When orthorhombic ordered Hg₀.₅Zn₀.₅O (space group No. 33) is calculated with r2SCAN, the field gradient Vzz (Zn) is -3.21 ×10²¹ V/m², the field gradient's asymmetry (Zn) is 0.54, the quadrupole coupling size (Zn) is 9.48 MHz and the highest NQR line (Zn) is 2.71 MHz.
When BaMn2Ti2O7 (space group Imm2) is calculated with r2SCAN+U, the hole mass (along a) is 4.5 m_e.
When Hf on the La site (Hf_La) in melt-quenched amorphous lanthanum-aluminum-oxygen (20 at.% La, 20 at.% Al and 60 at.% O) is calculated with HSE06 (remark: this method missed its lab check; a learned potential made the glass), the standard deviation over sites of the vertical level above valence band (charge 0 to +1) is 0.14 eV and the standard deviation over sites of the vertical level above valence band (charge -1 to 0) is 1.16 eV.
When the (101) surface of NbS3-HP (space group P21/m) (ending in S over half a plane of S and NbS) is calculated with r2SCAN+rVV10, the surface energy is 0.40 J/m².
We ran r2SCAN+rVV10 on SbSeS5 (space group P1) and found that its energy above hull is 106 meV/atom, its cohesive energy is 2.99 eV/atom, its density is 3.03 g/cm³ and its formation energy with spin-orbit coupling is -0.005 eV/atom.
When Mg17Co3O20 (space group I4/m) is calculated with HSE06, the calculated least direct gap is 4.49 eV, the density is 4.05 g/cm³ and the energy above competing phases is 5 meV/atom.
When a self-trapped hole polaron in orthorhombic Pb₃ZrTi₂O₉ (space group No. 25) is calculated with r2SCAN (remark: no self-trapped carrier was found), the trapping energy is 0.00 eV.
When monoclinic BiSbV₂O₈ (space group No. 3) is calculated with r2SCAN, the mean electronic relative permittivity is 4.359 and the long-wavelength refractive index (mean over directions) is 2.088.
We ran HSE06+SOC on free carriers (electrons) in monoclinic BiScO₄ (space group No. 13) and found that its Seebeck coefficient at 300 K (doping 1e+18 per cm³) is -389 μV/K, its Seebeck coefficient at 300 K (doping 1e+19 per cm³) is -200 μV/K, its Seebeck coefficient at 300 K (doping 1e+20 per cm³) is -67 μV/K and its Seebeck coefficient at 300 K (doping 1e+21 per cm³) is -33 μV/K.
We ran HSE06+D3(BJ) on trigonal ordered In₀.₅Ga₀.₅S₀.₅Te₀.₅ (space group No. 164) ((0001) biaxial strain, ε = -1%) and found that its calculated band gap is 0.42 eV.
When L12 Cu3Au (space group Pm-3m) is calculated with revPBE+D3, the formation energy is -0.02 eV per atom. When it is measured, the formation enthalpy is -29 kJ/mol (320 K).
When p-type carriers in orthorhombic AgPdRhO₄ (space group No. 74) is calculated with r2SCAN+SOC (remark: The undoped crystal's own electrons and holes change the coefficient by 10 μV/K or more up to 10¹⁸ per cm³ at 300 K, up to 10²⁰ at 600 K and up to 10²¹ at 900 K, and the second set's often at heavier doping and lower temperature too. Those values, of which some even have their sign reversed, hang on the gap, and on giving electrons and holes the same relaxation time. r2SCAN usually makes a gap too narrow. HSE06 gives these bands a gap of 1.21 eV), the highest power factor over relaxation time (300 K) is 14 ×10¹⁰ W/(m K² s), the highest power factor over relaxation time (600 K) is 28 ×10¹⁰ W/(m K² s) and the highest power factor over relaxation time (900 K) is 29 ×10¹⁰ W/(m K² s).
We ran r2SCAN on rhombohedral ordered BaAu₃Sn₀.₅Si₀.₅ (space group No. 166) and found that its field gradient Vzz (Si) is 1.66 ×10²¹ V/m² and its field gradient's asymmetry (Si) is 0.00.
When monoclinic RbTl₂PuBr₆ (space group No. 14) is calculated with r2SCAN+U, the magnetic moment is 0.50 μB per atom.
We ran r2SCAN on orthorhombic Hf₃AuC (space group No. 63) and found that its resistivity times mean free path along worst axis is 46.1 ×10⁻¹⁶ Ω m².
We ran r2SCAN+U on triclinic Cu₂Fe₃Sn(PO₄)₆ (space group No. 1) and found that its electrons per atom (filled shells, Sn 5p) is 0.9, its band centre from the valence band top (filled shells, Sn 5p) is -5.91 eV, its electrons per atom (filled shells, P 3p) is 1.0, its band centre from the valence band top (filled shells, P 3p) is -5.12 eV, its electrons per atom (filled shells, O 2p) is 5.1 and its band centre from the valence band top (filled shells, O 2p) is -2.94 eV.
When rhombohedral Ga₂AlBP₄ (space group No. 160) is calculated with r2SCAN, the formation energy is -0.38 eV per atom.
We ran r2SCAN+SOC on tetragonal AgGaSiSe₄ (space group No. 82) and found that its valence spin splitting is 29 meV and its conduction spin splitting is 0.00 meV.
When ZnSeO3 (space group Pbca) (at 600 K) is calculated with r2SCAN, the frequency below which heat is carried in 100 nm grains (50%) is 48 cm-1 and the frequency below which heat is carried in 100 nm grains (90%) is 137 cm-1.
We ran PBEsol on Ga3AlP2Sb2 (space group Cmm2) (+3% uniaxial strain along [001]) and found that its lowest optical phonon at the zone centre (negative if imaginary) is 60.41 cm⁻¹.
We ran r2SCAN+U, from the elastic constants on Cu2Mg(PO4)2 (space group P21/c) and found that its longitudinal sound speed of a polycrystal is 6.26 km/s, its shear sound speed of a polycrystal is 3.54 km/s and its Debye temperature from the elastic constants is 506 K.
We ran r2SCAN on hexagonal Y₃Mg₂Pt₃ (space group No. 193) and found that its electrons per atom (filled shells, Y 4d) is 2.1, its band centre from the Fermi level (filled shells, Y 4d) is -2.54 eV, its electrons per atom (filled shells, Pt 5d) is 9.1 and its band centre from the Fermi level (filled shells, Pt 5d) is -3.49 eV.
When vanadium on the Cr site in orthorhombic Cr₂AlB₂ (space group No. 65) (dopant: V, 10%) is calculated with LDA, the density of states within about 0.4 eV of the Fermi level is 0.624 states/eV per atom.
We ran r2SCAN+rVV10 with HSE06 band edges on the tetragonal germanium dioxide (110)/hexagonal silver cobalt oxide (10-10) heterojunction and found that its valence offset (film less substrate) is -2.41 eV and its conduction offset (film less substrate) is -1.45 eV.
When monoclinic CaTiGe₂O₇ (space group No. 5) is calculated with r2SCAN+SOC, the valence spin splitting is 0.00 meV and the conduction spin splitting is 20 meV.
When Nb12InSb3 (space group Pmmm) is calculated with r2SCAN, the nearest neighbours (Nb–Nb) is 2.61 Å, the nearest neighbours (Nb–Sb) is 2.95 Å and the nearest neighbours (Nb–In) is 2.96 Å.
When CsSrBiBr6 (space group P312) is calculated with r2SCAN+rVV10, the distance to the next valence band is 0.31 eV.
When Fr3IrF6 (space group C2/m) is calculated with r2SCAN, the energy above hull is 11 meV/atom, the density is 7.11 g/cm³ and the formation energy with spin-orbit coupling is -2.458 eV/atom.
When rhombohedral Y₂SbS (space group No. 166) is calculated with r2SCAN+rVV10, the interband ε2 (3 eV) is 9.7 and the interband ε2 (5 eV) is 7.2.
We ran r2SCAN on Mg4Au5Bi (space group P4/mmm) (remark: metallic, and in good metals electrons carry most of the heat) and found that its bulk over shear modulus is 4.06, its longitudinal sound speed is 3.18 km/s, its transverse sound speed is 1.37 km/s, its mean sound speed is 1.55 km/s, its Debye temperature is 173 K and its minimum lattice thermal conductivity is 0.46 W/(m K).
We ran vdW-DF-cx on orthorhombic ordered Zn₀.₅Cd₀.₅Se (space group No. 31) and found that its energy of mixing from ZnSe and CdSe in the P42/mnm structure is -4.394 meV/atom.
When monoclinic Nd₂Nb₃Si₄ (space group No. 14) is calculated with r2SCAN, the mean energy of a set of vacancies is 2.66 eV.